CuMgKC4 in P4222 / r2SCAN / cell volume per atom: 19.0 Å^3/atom
K2NiCoCl6 in P-3m1 / r²SCAN+U+rVV10 / cell volume per atom: 23.5 Å^3/atom
BiSBr in Pnma / r²SCAN+rVV10 / cell volume per atom: 29.1 Å^3/atom [experiment: volume = 26.00 Å³/atom (diffraction)]
ordered Sc0.5Al0.5N in R3m, ε_[1-100] = +0.8%, uniaxial / PBEsol / cell volume per atom: 12.4 Å^3/atom
KFeC2N4 in I-42d / r2SCAN / cell volume per atom: 19.3 Å^3/atom
VBeAl2 in I4/mmm / r2SCAN / cell volume per atom: 13.2 Å^3/atom
Pb6SeTe5 in P-3m1 / MACE-MPA-0 (machine-learned potential) / cell volume per atom: 34.5 Å^3/atom
hexagonal close-packed Lu, (0001)-plane biaxial strain: +1% / PBE / cell volume per atom: 29.5 Å^3/atom [experiment: unstrained Lu (P63/mmc): volume = 29.69 Å³/atom (diffraction)]